Simulation summary

an estimate of Ce³⁺'s light (r2SCAN+U ΔSCF and a learned potential's force constants, scaled to measurement) predicts that La2SiO5 (P21/c) has an est. Ce(III) 5d-to-4f transition energy in emission of 3.28 eV.
an estimate of Ce³⁺'s light (r2SCAN+U ΔSCF and a learned potential's force constants, scaled to measurement) gives Li2GdSiO3N (Cm) an est. Ce(III) 5d-to-4f transition energy in emission of 2.92 eV.
an estimate of Ce³⁺'s light (PBEsol ΔSCF and a learned potential's force constants, scaled to measurement) predicts that Al2Ca3Hf2O12Si (#98) (site: Ca2) has an est. Ce(III) 5d-to-4f transition energy in emission of 2.76 eV.
an estimate of Ce³⁺'s light (PBEsol ΔSCF and a learned potential's force constants, scaled to measurement) predicts that NaCaPO4 (Pnma) has an est. Ce(III) 5d-to-4f transition energy in emission of 3.42 eV.